{"formula": "Cd3ZnO4", "sg": "P-43m", "xc": "r²SCAN", "remark": "without LO-TO splitting", "highest Γ-point phonon frequency [cm^-1]": 507}
{"formula": "Hf2IrPd", "sg": "C2/m", "xc": "r²SCAN", "C46 [GPa]": -36.0}
{"formula": "GaSnBrCl2", "sg": "P21/m", "xc": "r²SCAN+rVV10 shifted to the HSE06 gap", "E_onset (direct absorption, α = 1/μm) [eV]": 3.77, "calculated onset energy in excess of the band gap E_g [eV]": 0.27, "E_onset (direct absorption, α = 10/μm) [eV]": 4.03, "direct optical absorption coefficient α at λ = 589 nm [per μm]": 0.00, "η_max of an ideal 0.5 μm thick solar cell (direct transitions only) [%]": 0.6}
{"formula": "Sr3V2O8", "sg": "R-3m", "xc": "GGA-PBEsol", "V/N [Å3/atom]": 14, "experiment": "volume 14.10 Å³/atom (diffraction)"}
{"formula": "ZnRuTeO6", "sg": "P42nm", "case": "T/K = 600", "xc": "r²SCAN", "a-axis lattice thermal conductivity of a single 100 nm grain [W/m·K]": 5.4, "b-axis κ_ph within one 100 nm crystallite [W/m·K]": 5.4, "intragranular κ_lat along the c axis (grain size 100 nm) [W/m·K]": 5.9}
{"formula": "iridium triarsenide (110) (Im-3) on top of AlInAs2(100) (P-4m2) [zincblende (110)]", "xc": "r²SCAN+rVV10 with HSE06 band edges", "valence band offset E_v(film) − E_v(substrate) [eV]": 1.07, "conduction band offset E_c(film) − E_c(substrate) [eV]": 0.40}
{"formula": "MnGa2O4", "sg": "Fd-3m", "xc": "r²SCAN+U", "calculated smallest direct band-gap energy E_g,dir [eV]": 2.27, "calculated energy gap including spin-orbit interaction [eV]": 2.27}
{"formula": "In2Al2SbAs3", "sg": "P-4m2", "case": "-1.5% uniaxial strain along [001]", "xc": "r²SCAN", "softest optical mode frequency at q = 0 (negative if unstable) [cm^-1]": 39.56}